- monoclinic lithium metaborate: PBE0 lattice parameter along the a axis 5.677 Å, unit-cell edge length b 4.352 Å, unit-cell parameter c 6.602 Å, β angle 110.67 degrees [measured: a = 5.853, b = 4.346 Å (monoclinic, infinite BO2 chains, single crystal, P2_1/c setting, single-crystal XRD, on the paper's own axes)]
- Mg2 O3 Zn1 (Imm2): r2SCAN+rVV10 bulk modulus B0 135 GPa